| Formula | Symmetry | System | Method | Remark | Result | observed |
|---|---|---|---|---|---|---|
| InPt2Sc2 | P4/mbm, tetragonal | - | r2SCAN | - | ΔHf -1.16 eV/atom | - |
| YNbCo2Sb2 | Pmn21 | - | r2SCAN | - | mh* (∥ c) 1.8 m_0; a-axis hole effective mass 2.4 m_0; b-axis hole mass mh,b 4.0 m_0 | - |
| LiO6Sc2Ta | R3, rhombohedral | +1.5% (0001) biaxial strain | HSE06 | - | lowest zone-centre optic mode frequency (negative when imaginary) 152.5 cm-1 | - |
| C11b Ge2Mo | - | (1 1 0)-oriented surface, Ge2Mo-terminated, with Ge2Mo beneath | r2SCAN | - | γ_surf 1.85 J/m^2 | - |
| GaAs(100) contacted by HfGa2 | - | - | r2SCAN | - | specific interface energy γi 0.64 J/m^2 | - |
| I4/mmm Ca2ZnN2(001) on Fd-3m Si(100), fit 2 | - | - | r2SCAN+rVV10 | - | work of separation (WoS) 0.764 J/m^2; minimum interfacial distance 3.09 angstrom; interface dipole Δ -3.40 eV | - |
| Mn4Nb5P4 | I4/m, tetragonal | - | r2SCAN | metallic, and in good metals electrons carry most of the heat | Pugh ratio (K/G) 1.63; longitudinal speed of sound 6.72 km/s; transverse sound velocity 3.90 km/s; average sound velocity 4.33 km/s; Debye temperature θD 538 K; amorphous limit of the lattice thermal conductivity 1.4 W m-1 K-1 | - |
| Y2NpO6 | Immm | - | HSE06 | - | theoretical min. direct gap 2.57 eV; theoretical band gap in the presence of spin-orbit coupling 2.13 eV | - |
| AlCo8Ga3Mn4 | R-3m, rhombohedral | - | r2SCAN | - | average partial charge on manganese by Bader partitioning 0.50 e; average partial charge on cobalt by Bader partitioning -0.55 e; average partial charge on gallium by Bader partitioning 0.18 e; average partial charge on aluminum by Bader partitioning 1.89 e | - |
| amorphous Ge44As6Te50 | - | - | r2SCAN+rVV10 | a learned potential made the glass; this method failed its lab check; its conductivities tend to be low | thermal conductivity (Allen-Feldman, 300 K) 0.166 W m-1 K-1; thermal diffusivity at 300 K 0.126 mm²/s | - |
| Al3As2Sb | I-4m2, tetragonal | +1.5% (110) biaxial strain | r2SCAN | - | lowest zone-centre optic mode frequency (negative when imaginary) 78.05 cm-1; mean κ_lat (T = 300 K) 46.47 W m-1 K-1; lattice thermal conductivity perpendicular to the c axis at 300 K 53.05 W m-1 K-1; mean phonon thermal conductivity κph at 300 K, excluding phonon-isotope scattering 47.51 W m-1 K-1 | - |
| HfPt2S10Ta2 | C2/m, monoclinic | external pressure of 3 GPa | r2SCAN+D3(BJ) | - | maximum distance from Ta to its first-shell neighbors 2.513 angstrom; (V − V0)/V0 -6.300 % | - |
| C6Hf4Ta5 | Cm, monoclinic | - | r2SCAN, intrinsic part, bands filled at 300 K | - | r2SCAN SHC -1036 ħ/e S/cm; r2SCAN spin Hall conductivity with spin polarization parallel to the spin current 187 ħ/e S/cm | - |
| HfO2 | P21/m, monoclinic | - | r2SCAN+U | - | V/N 11.6 Å³ per atom | HfO2 (P21/c): volume 11.53 Å³/atom (diffraction) |
| CaCoNiSi2 | I-4m2 | (001) surface, ending in half a plane of Ca over Si | r2SCAN | - | electron work function 2.48 eV | - |
| AgGaSe4Si | I-4, tetragonal | - | r2SCAN and r2SCAN+rVV10 | signs depend on the cell's orientation | electro-optic coefficient r41 -3.92 pm/V; electro-optic coefficient r63 -3.18 pm/V; electro-optic coefficient r13 1.01 pm/V; electro-optic coefficient r51 0.87 pm/V | - |